Calculated properties

LaCa2SiN (space group P4/mmm, #123) was studied in r2SCAN, where its fraction of incident sunlight absorbed by an opaque specimen equals 64 %, its luminous transmittance of a 10 nm thick film equals 41 %, its width of the hyperbolic region equals 0.00 eV and its average imaginary part of the interband relative permittivity (800–2500 nm) equals 8.8.
amorphous Hf67Si27Al6 oxide was studied in r²SCAN+rVV10 (remark: a learned potential made the glass), where its ion-clamped dielectric constant equals 3.67 and its total static dielectric constant equals 14.5.
SrLa2IrO6 (space group P21/c) was studied in r2SCAN, where its shear modulus equals 40.9 GPa, its E-modulus equals 112 GPa, its ν equals 0.36, its volumetric mass density equals 7.43 g cm⁻³, its bulk modulus (K) equals 135 GPa and its universal anisotropy factor AU equals 0.82.
Ni2Ge (space group P4/nmm) (-1% biaxial strain in the (001) plane) was studied in PBEsol, where its ΔE vs. the undeformed cell equals 2.195 meV per atom and its ⟨σ∥⟩ (tension positive) equals -2.919 GPa.
Fe4ZnMgO8 (space group R3m, #160) was studied in r²SCAN+U, where its elastic stiffness C11 equals 306 GPa, its elastic stiffness C12 equals 133 GPa, its elastic stiffness C13 equals 118 GPa, its elastic stiffness C33 equals 301 GPa, its elastic stiffness C44 equals 68.5 GPa and its elastic stiffness C14 equals 17.4 GPa.
Within r²SCAN+rVV10, Rb6AsP (space group P-6m2, #187) is found to have an average electron effective mass of 0.16 m₀.
Within r2SCAN, reidite (ZrSiO4) (remark: without LO-TO splitting) is found to have a highest optical phonon frequency at Γ of 890 cm-1. As measured, it has a highest zone-centre phonon of 887 cm⁻¹ (298 K, Raman).
Within PBE0, HgSiF6 (space group R-3, #148) is found to have a theoretical Eg of 6.08 eV.